DFT results

Cd3Mn2O5 (C2/m) was studied in r²SCAN+U, where its calculated density equals 7.14 g/cc and its signed distance to the hull of all other phases (positive above) equals 22 meV per atom. orthorhombic Li₆SiCl₂ (Immm) was studied in r2SCAN, where its atomic volume equals 19.4 Å^3/atom. RbAuF2 (Pa-3) was studied in r2SCAN, where its calculated density equals 5.91 g/cc, its signed distance to the hull of all other phases (positive above) equals 130 meV per atom and its cohesive energy per atom equals 3.29 eV per atom. orthorhombic Sc₂NiPdP₂ (Pmn2₁) was studied in r2SCAN, where its theoretical bandgap energy equals 0.00 eV. YbIrAs (P-62m) was studied in r2SCAN, where its calculated density equals 13.59 g/cc, its signed distance to the hull of all other phases (positive above) equals -8 meV per atom, its cohesive energy per atom equals 5.01 eV per atom and its DOS at the Fermi level equals 1.19 per eV per atom. Within r²SCAN, harmonic, rhombohedral AgCdBr₃ (R3c) (element: Ag) is found to have a softest optical mode frequency at the Γ point (r2SCAN, negative for an unstable mode) of 34 cm-1, a highest Γ-point phonon frequency without LO-TO splitting (r2SCAN) of 165 cm-1, a DFT (r2SCAN) frequency of the lowest-lying period-doubling lattice mode (imaginary taken as negative) of 25 cm-1, a most negative vibrational frequency with the r2SCAN meta-GGA (0 if all frequencies are real) of 0 cm-1, a highest frequency in the r²SCAN phonon dispersion of 171 cm-1 and a r²SCAN mean phonon frequency of 88 cm-1. tetragonal CsHgTaTe₄ (I-4) was studied in r2SCAN, where its calculated density equals 6.04 g/cc, its signed distance to the hull of all other phases (positive above) equals 29 meV per atom and its cohesive energy per atom equals 3.16 eV per atom. Within PBEsol+U+V (U and V by linear response), trigonal VReCl₆ (P-31m) (element: Re) is found to have a highest PBEsol+U+V on-site magnetic moment of 2.38 Bohr magnetons. monoclinic BiSbIBr (C2/m) was studied in r²SCAN+rVV10, where its hole effective mass in the heaviest direction equals 3.92 m_e, its energy separation to the next band at the valence band maximum equals 0.72 eV, its minimum interband spacing to the next-higher band over near-edge electron states equals 0.32 eV, its minimum splitting between the top two valence bands near the VBM equals 0.53 eV and its mean effective mass m* of the heavier charge carrier equals 0.69 m_e. Within r²SCAN+rVV10, T-lanthanum copper oxide (I4/mmm) is found to have a maximum local magnetic moment of 0.50 Bohr magnetons, a saturation magnetisation μ_0M_s of 0.00 T and a lowest energy among non-FM spin configurations, referenced to FM of -92 meV per magnetic atom. Experimentally, La2CuO4 (Cmce) has an ordered moment of 0.5 μB (for Cu, neutron diffraction). CaAs (P-62m) was studied in r2SCAN, where its calculated density equals 3.62 g/cc, its signed distance to the hull of all other phases (positive above) equals -43 meV per atom and its cohesive energy per atom equals 3.76 eV per atom. Within PBEsol, CdTe (cadmium(II) telluride) (+0.75% isotropic strain within the (111) plane) is found to have a lattice parameter a of 6.489 Å, a calculated density of 5.835 g/cc, an average nearest-neighbor distance ⟨dNN⟩ of 2.805 Å, a shortest Te nearest-neighbour distance of 2.805 Å, a longest center-to-vertex distance in the Te coordination polyhedron of 2.812 Å and a relative change in the (111) interplanar spacing of -0.614 %. Measurements on unstrained CdTe (cubic, F-43m) find a = 6.477 Å and a density of 5.85 g/cm³. Within PBE, trigonal Ni₂Ga₃ (P-3m1) is found to have an atomic volume of 14.2 Å^3/atom. Measurements on Ni2Ga3 (P-3m1) find a volume of 13.89 Å³/atom (diffraction). KNbS2 (P63/mmc) was studied in an independent-particle absorption spectrum (r²SCAN+rVV10, shifted to HSE06's gap), where its optical birefringence at 589 nm equals 1.300, its n at 589 nm equals 4.30 and its theoretical absorption onset relative to the band gap equals 0.29 eV. tetragonal NaZnPO₄ (sodium zinc orthophosphate) (I-4) was studied in PBEsol, where its formation energy equals -2.10 eV per atom. Within r²SCAN+rVV10, ScCuAsP (P4/nmm) is found to have a magnetic moment of 0.00 Bohr magnetons per atom. Within r2SCAN, GdRhBi (F-43m) is found to have a magnetic moment of 2.53 Bohr magnetons per atom. trigonal Li₂ZrN₂ (lithium zirconium nitride) (P-3m1) (+1.6% equibiaxial strain in (0001), other strain components zero) was studied in HSE06@PBE, where its theoretical bandgap energy equals 3.08 eV. Within r2SCAN, monoclinic NaCoGeO₄ (P2/m) (spin-unpolarized) is found to have a theoretical Eg (direct) of 2.10 eV. Within r2SCAN, hexagonal Hf₃Au₂BeAl₃ (P-62m) is found to have an atomic volume of 17.2 Å^3/atom. Within r2SCAN, ZnBr2 (P3121) is found to have a theoretical Eg (direct) of 3.80 eV. Within Boltzmann equation in PET-MAD, on a structure that the potential relaxed and DFT didn't, alpha-quartz BeF2 (P3121) (temperature: 300) is found to have an isotropic average of the lattice thermal conductivity κl at 300 K from MLP-based BTE calculations of 2.69 W/(m·K), a lattice thermal conductivity along the most conductive direction at 300 K from the Boltzmann transport equation with a machine-learned potential of 3.65 W/(m·K), a κL along the lowest-κ direction at 300 K (MLIP, BTE) of 2.21 W/(m·K), a ratio of maximum to minimum directional lattice thermal conductivity at 300 K from the Boltzmann transport equation with a machine learning interatomic potential of 1.65, an average isotopically pure lattice thermal conductivity at 300 K (BTE, machine-learning potential) of 2.69 W/(m·K) and an average phonon broadening relative to mode frequency at 300 K from the BTE with a machine-learning force field of 5.1 %. Within HSE06, cubic LiCaH₃ (Pm-3m) is found to have a theoretical bandgap energy of 2.19 eV. tetragonal BaFe₂As₂ (Ba-122) (I4/mmm) was studied in r2SCAN, where its calculated density equals 6.15 g/cc, its signed distance to the hull of all other phases (positive above) equals -93 meV per atom, its cohesive energy per atom equals 4.11 eV per atom and its DOS at the Fermi level equals 0.09 per eV per atom. rhombohedral MgGeN₂ (magnesium germanium nitride) (R-3m) ([0001] axis strained by +1.6%, remaining dimensions unchanged) was studied in PBEsol, where its theoretical bandgap energy equals 2.26 eV. Measurements on MgGeN2 (Pna21) find a band gap of 4.28 eV (film, optical transmittance). Within r2SCAN, trigonal SrAcPt₂Sb₂ (P-3m1) is found to have a ρ(300 K) for 8 nm × 8 nm wire from r2SCAN of 31.9 micro-ohm cm. Rb2OsF6 (P-3m1) was studied in r²SCAN+rVV10, where its maximum local magnetic moment equals 0.99 Bohr magnetons, its saturation magnetisation μ_0M_s equals 0.00 T and its lowest energy among non-FM spin configurations, referenced to FM equals -1 meV per magnetic atom. Within r2SCAN, orthorhombic V₃SiC (Cmcm) is found to have a calculated density of 5.59 g/cc, a cohesive energy per atom of 5.89 eV per atom and a DOS at the Fermi level of 0.58 per eV per atom. YScAlN3 (P3m1) was studied in WC, where its theoretical bandgap energy equals 0.25 eV. Within PBEsol, CsCl-type YCu is found to have an elastic modulus C44 of 40.39 GPa, a Poisson's ratio (Voigt–Reuss–Hill average) of 0.290, a speed of sound (longitudinal, polycrystalline) of 4.505 km s⁻¹, a polycrystalline transverse sound velocity of 2.449 km s⁻¹ and a Debye temperature derived from elastic moduli of 299.3 K. Experiment gives it a C44 of 32.3 GPa (300 K, experiment quoted from Morris et al. 2004) and a Poisson's ratio of 0.3 (from measured elastic constants). Experiment gives YCu (Pnma) a Debye temperature of 260 K (calorimetric, calorimetry 2-80 K). Within HSE06, tetragonal AgCd₂InSe₄ (I-42m) is found to have a theoretical Eg (direct) of 1.19 eV. Within SevenNet-l3i5+D3(BJ) (machine-learned potential), InP (indium(III) phosphide) (uniaxial strain ∥ [111]: +2.4%) is found to have an atomic volume of 25.9 Å^3/atom. In experiments on unstrained InP (F-43m), the volume is 25.41 Å³/atom (diffraction).